DFT (r2SCAN) predicts that LaNiAl2 in Cmcm has a heat of formation of -0.61 eV atom⁻¹.
hybrid DFT (HSE06) gives alpha-tungsten monocarbide (+2.25% shear strain between [0001] and [11-20]) a wavenumber of the lowest-lying optical phonon at the Brillouin zone centre (negative if imaginary) of 577.5 cm-1.
DFT (r2SCAN) gives the (0001) surface of Sr3V2O8 in R-3m (ending in Sr over 3 O) a direction-averaged surface stress (tensile positive) of 1.0 N/m.
DFT (r2SCAN) gives AgMgPO$_{4}$ in No. 82 a NLO coefficient d$_{powder}$ of 0.79 pm/V, a maximum second-order NLO coefficient d for co-polarized fundamental and SH waves of 1.08 pm/V and a Miller's delta of 0.181 pm/V.
DFT (r2SCAN) predicts that As on O's site in amorphous ZrO2 (mean over sites, Fermi level at the valence band's top, against black As and O2 molecules) (remark: the same calculation in HSE06 failed its lab check; a learned potential made the glass) has a ΔH$_{f}$ of the defect, charge state +1 of 4.46 eV, a ΔH$_{f}$ of the defect, charge state 0 of 7.40 eV and a ΔH$_{f}$ of the defect, charge state -1 of 9.92 eV.
DFT (r2SCAN) predicts that Ta6RuGa in Pm-3 has a n(Ga 4p) per atom summed over filled states of 2.5 and a gallium 4p band centre (filled states only, Fermi level at zero) of -3.43 eV.
r2SCAN with HSE06 band edges predicts that crystalline TaWN2 on amorphous HfO2 with 7 O/nm² between them (remark: a learned potential made the glass; doubtful) has a hole barrier height of 3.412 eV.
HISS predicts that alpha-sodium vanadium trioxide in No. 15 has a computed largest eigenvalue gap in the neighborhood of the Fermi level of 5.607 eV and a computed E$_{gap}$ (HOMO-LUMO) of 5.607 eV. Experiment gives NaVO3 (C2/c) a band gap of 3.1 eV (powder, 295 K, diffuse reflectance).
DFT (r2SCAN) gives AgMgRhF6 in P-31c a conduction-band effective mass of 7.00 m₀.
DFT-PBEsol gives hexagonal actinium sesquioxide in No. 164 (at 8 GPa) a wavenumber of the lowest-lying optical phonon at the Brillouin zone centre (negative if imaginary) of 89.09 cm-1, a mean electronic dielectric constant ε$_{∞}$ of 4.740, a directionally averaged long-wavelength refractive index of 2.177 and a birefringence (n$_{e}$ − n$_{o}$) of 0.044.
DFT (r2SCAN) gives Ca$_{2}$AgSn$_{2}$ in No. 12 a ħω_p (intraband, unscreened) of 3.21 eV, a minimum Drude plasma frequency over polarization directions of 2.66 eV, a lowest plasmon excitation energy of 12.12 eV, a solar absorptance of an opaque sample of 52 %, a visible transmittance T$_{vis}$ at a film thickness of 10 nm of 24 % and a hyperbolic window width of 0.12 eV.
DFT (r2SCAN) gives Sc$_{4}$YAl$_{3}$N$_{8}$ in No. 160 (remark: without LO-TO splitting) a top zone-centre optical mode of 735 cm-1.
r2SCAN+DMFT at 600 K with no U on the anions gives GaTi$_{3}$N$_{2}$ in No. 194 a DMFT optical conductivity integrated up to 0.5 eV, normalized to the band-structure value of 102 %, a T$_{vis}$ of a 10 nm film from DMFT of 27 %, an α$_{sol}$ (flat metal surface, DMFT) of 39 %, an absorption coefficient at a wavelength of 633 nm from dynamical mean-field theory of 76.8 per μm, a DMFT reflectance at 633 nm of 63 % and a paramagnetic gap from the DMFT optics calculation of 0.0 eV.
DFT (r2SCAN) gives Ni$_{2}$RhZnC in No. 123 a ρ × λ (worst axis) of 13.0 ×10⁻¹⁶ Ω m².
hybrid DFT (HSE06) gives CsRb$_{2}$ScP$_{2}$O$_{8}$ in No. 164 a mean atomic volume of 15.7 Å³ per atom.
DFT (r2SCAN) gives K2Ta4O11 in R-3c (at 300 K) a κ$_{lat}$ (a axis) of 1.5 W m⁻¹ K⁻¹, a b-axis lattice thermal conductivity of 1.5 W m⁻¹ K⁻¹ and a κ$_{L}$,c of 2.7 W m⁻¹ K⁻¹.
DFT (r2SCAN) predicts that LaPd$_{3}$Ge$_{2}$ in No. 194 has a Re ε$_{r}$ at 633 nm wavelength of -3.2 and an imaginary part of the dielectric function at 633 nm of 13.
r2SCAN+rVV10 gives Pd$_{2}$Si(11$\bar{2}$1) (P$\bar{6}$2m) on top of BaSb$_{2}$O$_{6}$(11$\bar{2}$0) (P$\bar{3}$1m) (remark: this method failed a lab check: work of separation) an interfacial work of separation of 1.72 J/m^2.
DFT (r2SCAN) predicts that scandium orthotantalate in No. 30 (remark: signs depend on the cell's orientation) has an optical-phonon contribution to the Pockels tensor element r$_{33}$ of 6.06 pm/V, an optical-phonon contribution to the Pockels tensor element r$_{42}$ of 4.23 pm/V, an optical-phonon contribution to the Pockels tensor element r$_{23}$ of 3.64 pm/V, an optical-phonon contribution to the Pockels tensor element r$_{13}$ of 1.94 pm/V and an optical-phonon contribution to the Pockels tensor element r$_{51}$ of 1.73 pm/V.
r2SCAN+U predicts that KNp$_{4}$O$_{12}$ in No. 12 has a principal component of the electric field gradient at the potassium site of 0.62 ×10²¹ V/m², a quadrupole asymmetry parameter for potassium of 0.60, a K quadrupolar coupling constant C$_{Q}$ (absolute value) of 0.902 MHz and a highest ν$_{NQR}$(K) of 0.478 MHz.
DFT (r2SCAN) predicts that KTlZnB2O5 in P-1 has a mean atomic volume of 15.1 Å³ per atom.
r2SCAN with HSE06's shift predicts that TaBaHfO$_{x}$ glass (Ta:Ba:Hf = 85:8:7) (remark: a learned potential made the glass) has a computed optical gap E$_{opt}$ from Tauc extrapolation of 4.76 eV and an optical constant n at 633 nm of 2.057.
r2SCAN+rVV10 gives the (021) surface of Ca3Bi2O in Cmcm a vacuum work function of 3.94 eV.
r2SCAN with HSE06 band edges predicts that the point defect Mg$_{Cu}$ in delafossite copper(I) gallium oxide (in the growth that favours it most) (remark: further charges may be stable) has a ΔH$_{f}$ (E$_{F}$ = E$_{VBM}$ + E$_{g}$/2) of 2.63 eV.